AuBO2 in No. 122 | MACE-MPA-0 (machine-learned potential) | elastic modulus C11 215.3 GPa | elastic modulus C12 179.1 GPa | elastic modulus C13 169.2 GPa | elastic modulus C33 351.8 GPa | elastic modulus C44 20.17 GPa
Sb4SiSe8 in No. 216 | SevenNet-0 (machine-learned potential) | elastic modulus C11 23.10 GPa | elastic modulus C12 27.10 GPa | elastic modulus C44 1.18 GPa
1T-titanium diselenide | revPBE (remark: it relaxed far from the starting structure; from a calculation that gave no moduli) | elastic modulus C11 64.9 GPa | elastic modulus C12 13.4 GPa | elastic modulus C13 0.1 GPa | elastic modulus C33 0.3 GPa | elastic modulus C44 0.0 GPa | elastic modulus C66 25.8 GPa [expt.: C11 = 120 GPa (trigonal, single crystal, inelastic neutron scattering), C12 = 42 GPa, C33 = 39 GPa, C44 = 14.3 GPa (trigonal, single crystal, inelastic neutron scattering), C66 = 39 GPa (trigonal, single crystal, inelastic neutron scattering)]
blythite (Mn5Si3O12) | B3LYP (remark: in the listed cell's axes, as a mean over any domains of the calculated C2/c structure) | elastic modulus C11 218 GPa | elastic modulus C12 96.7 GPa | elastic modulus C13 96.7 GPa | elastic modulus C33 218 GPa | elastic modulus C44 53.6 GPa | elastic modulus C66 53.6 GPa
TaFe6Cd in No. 123 | PET-OMat-S (machine-learned potential) | elastic modulus C11 100.2 GPa | elastic modulus C12 145.0 GPa | elastic modulus C13 93.67 GPa | elastic modulus C33 185.5 GPa | elastic modulus C44 44.63 GPa
IrSi (iridium monosilicide) in No. 221 | WC (remark: doubtful: the cell is unstable against strain in DFT) | elastic modulus C11 116.6 GPa | elastic modulus C12 336.5 GPa | elastic modulus C44 91.29 GPa
PbInAlF6 in No. 149 | vdW-DF-C09 (remark: doubtful: the cell is unstable against strain in DFT) | elastic modulus C11 77.94 GPa | elastic modulus C12 75.81 GPa | elastic modulus C13 25.23 GPa | elastic modulus C33 22.68 GPa | elastic modulus C44 12.94 GPa
LuNi2B2C (lutetium nickel borocarbide) in No. 139 | r²SCAN | elastic modulus C11 306 GPa | elastic modulus C33 334 GPa [expt.: C11 = 293.9 GPa (77 K, ultrasonic phase method), C33 = 306.8 GPa (77 K, ultrasonic phase method)]
CdI2-type cobalt bromide | B3LYP (remark: it relaxed far from the starting structure; from a calculation that gave no moduli) | elastic modulus C11 41.0 GPa | elastic modulus C12 14.4 GPa | elastic modulus C13 0.1 GPa | elastic modulus C33 0.4 GPa | elastic modulus C44 0.2 GPa | elastic modulus C66 13.3 GPa
1T-vanadium diselenide | HSE06+D3 (remark: in the listed cell's axes, as a mean over any domains of the calculated C2/m structure) | elastic modulus C11 137 GPa | elastic modulus C12 40.5 GPa | elastic modulus C13 27.9 GPa | elastic modulus C33 53.2 GPa | elastic modulus C44 32.9 GPa | elastic modulus C66 48.4 GPa